DFT results

[DFT (PBEsol)] LiAsF6 (R-3): min. optical phonon freq. at Γ (imag. as negative) = 90.30 cm⁻¹
[DFT-LDA] Heusler ScPd2In (Fm-3m): min. optical phonon freq. at Γ (imag. as negative) = 99.98 cm⁻¹
[SevenNet-0+D3(BJ) (machine-learned potential)] Li4SrTe2Br2 (P4/mmm): min. optical phonon freq. at Γ (imag. as negative) = 21.19 cm⁻¹
[DFT (PBE)] NiAs-type NiSe: min. optical phonon freq. at Γ (imag. as negative) = 110.3 cm⁻¹
[PET-OMAD-S (machine-learned potential)] InGa2Sb3 (P3m1): min. optical phonon freq. at Γ (imag. as negative) = 31.33 cm⁻¹
[PBE+D3(BJ)] CdCl2-type CdBr2 (R-3m), +1.5% uniaxial strain along [11-20]: min. optical phonon freq. at Γ (imag. as negative) = 75.38 cm⁻¹, isotropic average of the lattice thermal conductivity tensor at 300 K = 1.528 W/(m·K), phonon thermal conductivity perpendicular to the c-axis at 300 K = 1.974 W/(m·K), c-axis κ_lat at 300 K = 0.636 W/(m·K), mean κ_lat of the monoisotopic crystal at T = 300 K = 1.532 W/(m·K)
[MACE-MPA-0 (machine-learned potential)] HfMo2N3 (P-6m2): min. optical phonon freq. at Γ (imag. as negative) = 64.11 cm⁻¹
[SevenNet-0 (machine-learned potential)] Te2MoO9 (Cmmm): min. optical phonon freq. at Γ (imag. as negative) = -284.5 cm⁻¹
[DFT (PBEsol)] HfWNbC3 (P3m1): min. optical phonon freq. at Γ (imag. as negative) = 101.7 cm⁻¹
[rev-vdW-DF2] B2PSb (R3m), +3% biaxial strain in the (0001) plane, other dimensions held: min. optical phonon freq. at Γ (imag. as negative) = 149.8 cm⁻¹
[DFT (r2SCAN)] IrAgCu2 (I-4m2): min. optical phonon freq. at Γ (imag. as negative) = 123.3 cm⁻¹
[DFT (PBEsol)] ScGaN2 (P-4m2): min. optical phonon freq. at Γ (imag. as negative) = 124.1 cm⁻¹, isotropic average of the lattice thermal conductivity tensor at 300 K = 50.29 W/(m·K), phonon thermal conductivity perpendicular to the c-axis at 300 K = 61.26 W/(m·K), c-axis κ_lat at 300 K = 28.36 W/(m·K), mean κ_lat of the monoisotopic crystal at T = 300 K = 52.05 W/(m·K)
[DFT (PBEsol)] NbW2 (P-3m1): min. optical phonon freq. at Γ (imag. as negative) = 156.4 cm⁻¹, phonon-limited in-plane resistivity ρab at 300 K = 3.590 uOhm cm, c-axis ρe-ph at 300 K = 3.733 uOhm cm, e-ph coupling constant = 0.204, electron MFP at 300 K = 23.22 nm
[DFT (PBEsol)] BGaP2 (P-4m2): min. optical phonon freq. at Γ (imag. as negative) = 162.2 cm⁻¹
[DFT (PBEsol)] δ′-NbN: min. optical phonon freq. at Γ (imag. as negative) = 176.6 cm⁻¹, phonon-limited in-plane resistivity ρab at 300 K = 15.86 uOhm cm, c-axis ρe-ph at 300 K = 12.97 uOhm cm, e-ph coupling constant = 0.187, electron MFP at 300 K = 15.46 nm; vs experimental value: NbN (Fm-3m): electron–phonon coupling constant 0.906 (by McMillan's formula); NbN (fcc, Fm-3m): resistivity 78 μΩ cm; NbN (phase not stated): resistivity 58 μΩ cm
[EAM (force field)] CoCuAl3 (P3m1): min. optical phonon freq. at Γ (imag. as negative) = 105.8 cm⁻¹